Calculated properties

HSE06 + spin-orbit coupling run on Cu3TaSe3S (space group R3m), mobile electrons finished: highest power factor over relaxation time (300 K) = 16 ×10¹⁰ W/(m K² s), highest power factor over relaxation time (600 K) = 32 ×10¹⁰ W/(m K² s), highest power factor over relaxation time (900 K) = 38 ×10¹⁰ W/(m K² s)
r²SCAN with HSE06 band edges run on CZTS (space group I-42m), sulfur-site vacancy, under the most favorable growth conditions for the defect finished: formation energy with Fermi level in mid gap = 1.18 eV
PET-OMat-S (machine-learned potential) run on Ca2AgZn (space group P4/mmm) finished: lowest optical phonon at the zone centre (negative if imaginary) = 37.67 cm⁻¹
r²SCAN+U run on Na3Mn2SbO6 (space group C2/m) finished: shear modulus = 59 GPa, Young's modulus = 148 GPa
MACE-MPA-0 (machine-learned potential) run on NpFe2Si2 (space group I4/mmm), +4.5% biaxial strain in the (001) plane finished: volume = 15.7 Å³/atom
r²SCAN run on Ti6AlSb2 (space group P-62m) finished: reflectance (450 nm) = 50 %, reflectance (550 nm) = 45 %, reflectance (633 nm) = 49 %, reflectance (650 nm) = 50 %
HSE06 run on NaPbSmO4 (space group P4122) (remark: 4f levels left out) finished: calculated band gap = 3.01 eV
r²SCAN run on Sr3Ag11 (space group Immm) finished: formation energy = -0.19 eV/atom
r²SCAN run on LaCu4Al (space group Cmmm) finished: volume = 16.2 Å³/atom
r²SCAN run on ScCr2HfS6 (space group R3) finished: mean Bader basin volume (Sc) = 10.1 Å³, mean Bader basin volume (Cr) = 10.5 Å³, mean Bader basin volume (Hf) = 12.2 Å³, mean Bader basin volume (S) = 25.3 Å³
PET-OMAD-S (machine-learned potential) run on Ba2ZrSnN4 (space group I-4) finished: lowest optical phonon at the zone centre (negative if imaginary) = 93.27 cm⁻¹
r²SCAN run on crystalline Zr3MoC4–a-HfO2 interface, with 2 O/nm² at the interface (remark: a learned potential made the glass) finished: work function of the parted electrode = 4.496 eV, unrelaxed work of separation = 3.170 J/m²
r²SCAN run on calcium strontium orthosilicate (001) (space group P21/c) finished: surface energy = 0.93 J/m2
B3PW91 run on tetragonal germanium disulfide (space group I-42d) finished: volume = 25.0 Å³/atom; vs lab value: volume 22.88 Å³/atom (diffraction)
r²SCAN+U run on KTlUI6 (space group P-31c) finished: sizes of spin moments (with spin-orbit coupling, U) = 1.94 μB, net spin moment (with spin-orbit coupling) = 1.91 μB per formula unit
r²SCAN+rVV10 run on C7H7LaN2O8 (space group P-1), (11-2) surface, ending in H (out of H2O2) over HO (out of H2O), H (out of H2O), H, HO2 (out of H2O2) and H finished: outer atoms move out from slab middle (H) = 0.12 Å
r²SCAN run on triclinic zinc molybdate finished: rms displacement at 298 K (O, a) = 0.119 Å, rms displacement at 298 K (O, b) = 0.125 Å, rms displacement at 298 K (O, c) = 0.122 Å
r²SCAN+rVV10 run on La6MnTe2 (space group P-62m) finished: net magnetic moment = 0.04 μB/atom
HSE06 + spin-orbit coupling run on B4C (space group Cm), electrons finished: highest power factor over relaxation time (300 K) = 21 ×10¹⁰ W/(m K² s), highest power factor over relaxation time (600 K) = 60 ×10¹⁰ W/(m K² s), highest power factor over relaxation time (900 K) = 99 ×10¹⁰ W/(m K² s)
r²SCAN+rVV10 run on CsVS2 (space group C2/c), T/K = 300 finished: median speed (heat carriers along the best direction) = 2.2 km/s, median lifetime (heat carriers along the best direction) = 2.7 ps
r²SCAN run on Ni2PtCu5 (space group I4/mmm) finished: colour CIELAB (L*) = 83, colour CIELAB (a*) = 1, colour CIELAB (b*) = 4, colour CIELAB (C*) = 4
SG4 run on Pb7SSe2Te4 (space group P1), arsenic-for-tellurium substitution (site 4 of 4), 1 out of 8 (remark: doubtful: it includes the strain energy of another functional's geometry) finished: substitution energy = 1.13 eV
r²SCAN+rVV10 run on Re(0001) on YVO4(100) (zircon structure) (remark: this method failed a lab check: a work of adhesion's change between two substrates) finished: work of separation = 1.00 J/m², work of adhesion (at most twice the metal's surface energy) = 1.00 J/m², contact angle = 133 degrees
r²SCAN+rVV10 run on caesium chloride-structured RuSi(110) with a Co(0001) overlayer (remark: this method failed its lab check) finished: work of separation = 3.87 J/m², work of adhesion (at most twice the metal's surface energy) = 3.87 J/m², contact angle = 59 degrees
r²SCAN+rVV10 run on AgSbCl6 (space group C2/m) finished: mean Bader basin volume (Ag) = 18.8 Å³, mean Bader basin volume (Sb) = 12.5 Å³, mean Bader basin volume (Cl) = 28.8 Å³
r²SCAN run on Ce2CrRhP2O2 (space group P-4m2) finished: volume = 16.3 Å³/atom
r²SCAN run on Ca2IrPdAl4 (space group Amm2) finished: reflectance (450 nm) = 41 %, reflectance (550 nm) = 48 %, reflectance (633 nm) = 61 %, reflectance (650 nm) = 63 %
GGA-PBEsol run on K2EuCdBiSb (space group I212121) finished: formation energy = -0.58 eV/atom
HISS run on RhCu2In (space group I-4m2) finished: density of states within about 0.2 eV of the Fermi level = 0.232 states/eV per atom, mean Fermi velocity = 10.85 10⁵ m/s
r²SCAN+U run on CrTi2V2O8 (space group P1) finished: net magnetic moment = 0.08 μB/atom
r²SCAN run on CaAl2SiO6 (space group C2) finished: largest longitudinal e = 0.13 C/m², largest longitudinal d = 0.7 pC/N, largest shear d = 1.6 pC/N, size of hydrostatic d = 0.1 pC/N, largest longitudinal g = 9.3 mV m/N, largest thickness coupling k2 = 0.1 %
r²SCAN run on Pt2NiGe (space group Fmmm) finished: plasma frequency = 1.70 eV, rms Fermi velocity = 2.60 ×10⁵ m/s, resistivity times mean free path = 48.1 ×10⁻¹⁶ Ω m², lowest plasma frequency = 1.58 eV, highest plasma frequency = 1.79 eV, resistivity times mean free path along best axis = 43.4 ×10⁻¹⁶ Ω m²